Computed values

[r²SCAN] H6 Ir1 Na1 Yb1 [F-43m]: V/N = 10 Å^3/atom
[r²SCAN+D3(BJ)] LiBiOSe [P4/nmm], -2.25% biaxial strain in the (001) plane: E_strained − E_unstrained = 9.501 meV atom⁻¹, average in-plane normal stress (+ tensile, − compressive) = -3.967 GPa
[r²SCAN with HSE06 band edges] wurtzite GaN, N-site Se, in the growth regime where the defect forms most readily (remark: further charges may be stable): formation energy with the Fermi level at midgap = 2.04 eV
[GGA-PBEsol] Ca1 Co1 F5 [Immm] (remark: doubtful: it relaxed to a cell whose proportions differ from the given one's by over 8%): maximum local spin moment = 2.917 μB
[rigid-ion Morse (force field)] Ca2 Mg1 O4 Sr1 [Cmmm]: Debye temperature derived from elastic moduli = 537.3 K
[HSE06 with spin–orbit coupling] Hf2 N2 S1 [P-3m1]: intrinsic carrier density at 900 K = 7.1e+14 cm⁻³
[HSE] ordered WSe0.25Te1.75 [Cm], +0.8% axial strain in the [001] direction: calculated energy gap = 1.2 eV
[r²SCAN] α-BiB3O6: rigidity modulus = 31.7 GPa, tensile modulus = 79.0 GPa, Poisson's ratio ν = 0.25, density = 4.93 g cm⁻³, bulk modulus under hydrostatic loading = 28.6 GPa, universal anisotropy index A^U = 15 [measured: density 5.033 g/cm³ (α, single crystal), bulk modulus 38 GPa (high-pressure powder XRD)]
[r²SCAN] O6 Pb1 Sb2 [P-31m]: formation energy from the elements = -1.6 eV atom⁻¹
[r²SCAN] Ac1 Pt3 Zn2 [P6/mmm]: EFG V_zz (Ac) = 19.0 ×10²¹ V/m², asymmetry parameter of the electric field gradient at Ac = 0.00, EFG V_zz (Zn) = -6.45 ×10²¹ V/m², asymmetry parameter of the electric field gradient at Zn = 0.00, size of the Zn NMR quadrupolar coupling C_Q = 19.0 MHz, position of the highest-frequency peak in the zinc NQR spectrum = 5.71 MHz
[r²SCAN+rVV10 shifted to the HSE06 gap] Cl2 F1 Hg1 Rb1 [P2_1/m]: photon energy at which the direct absorption coefficient reaches 1 μm⁻¹ = 3.91 eV, calculated offset of the absorption onset above the band gap = 0.11 eV, photon energy at which the direct absorption coefficient reaches 10 μm⁻¹ = 4.64 eV, optical absorption coefficient for vertical transitions at a wavelength of 589 nm = 0.00 per μm, limiting efficiency of a 0.5-micrometre-thick solar cell based on the direct absorption spectrum = 0.1 %
[r²SCAN with spin–orbit coupling] ordered CdGe0.5Si0.5P2 [I-4]: intrinsic carrier density at 900 K = 4.5e+15 cm⁻³
[r²SCAN] La3 O6 Y1 [R-3]: avg. on-site spring constant k of La = 206 N/m, avg. on-site spring constant k of Y = 230 N/m, avg. on-site spring constant k of O = 124 N/m
[r²SCAN] Ruddlesden-Popper Sr2TiO4 [I4/mmm], Ti-site Mn, 1 of 5 replaced: cell spin magnetic moment = 3 μB
[r²SCAN] Cu1 Pd3 Y3 [Imm2]: N_4d(E_F) of Y in states/(eV·Y atom) = 0.63, N_4d(E_F) of Pd in states/(eV·Pd atom) = 0.10, N_3d(E_F) of Cu in states/(eV·Cu atom) = 0.063
[r²SCAN] Cu3 Ni2 [P-3m1]: density = 8.271 g cm⁻³, mean nearest-neighbor separation = 2.345 Å, cell parameter a = 3.879 Å, cell length c = 4.747 Å, mean radius of the first coordination shell around the copper site = 2.531 Å
[r²SCAN] O8 Ta1 Tl1 V2 [Pnma]: hole effective mass along [100] = 5.7 m_e, m_h* (∥ c) = 8.3 m_e, hole effective mass along b = 10 m_e
[PET-OMAD-S (machine-learned potential)] Al7 As4 P3 [R3m]: lowest ω_opt(Γ) (< 0 if imaginary) = 41.85 1/cm, directionally averaged lattice thermal conductivity κ_L at 300 K = 36.77 W m⁻¹ K⁻¹, κ_ph(300 K) perpendicular to the c axis = 42.90 W m⁻¹ K⁻¹, c-axis κ_lat at 300 K = 24.53 W m⁻¹ K⁻¹, average lattice thermal conductivity of the isotopically pure crystal at 300 K = 36.77 W m⁻¹ K⁻¹
[r²SCAN] Nb1 O4 Sc1 [Cmmm]: energy above the convex hull = 58 meV atom⁻¹, atomisation energy per atom = 6.94 eV atom⁻¹, density = 4.71 g cm⁻³
[r²SCAN] YIrAl4Ge2 [R-3m]: DOS at E_F with SOC = 0.25 per eV per atom
[r²SCAN] Sc1 Ti2 V1 [P4/mmm]: ρλ along the worst axis = 19.6 ×10⁻¹⁶ Ω m², degree of transport spin polarisation = 62 %
[r²SCAN] Co2 Ga1 Nb2 Sb1 [I-42d]: energy above the convex hull = 15 meV atom⁻¹, atomisation energy per atom = 5.01 eV atom⁻¹, density = 8.38 g cm⁻³, ΔE_f with SOC = -0.390 eV atom⁻¹
[r²SCAN] Au2 V1 [C2/m]: cell parameter a = 4.834 Å, unit-cell parameter b = 8.477 Å, cell length c = 4.871 Å, density = 15.27 g cm⁻³, mean nearest-neighbor separation = 2.593 Å, β angle of the conventional unit cell = 104.2 °
[r²SCAN] Ti9Nb9Zn17Ga37 [Immm]: density = 7.56 g cm⁻³, ΔE vs. competing phases = 49 meV atom⁻¹, atomisation energy per atom = 3.52 eV atom⁻¹, density of states at the Fermi energy = 0.40 per eV per atom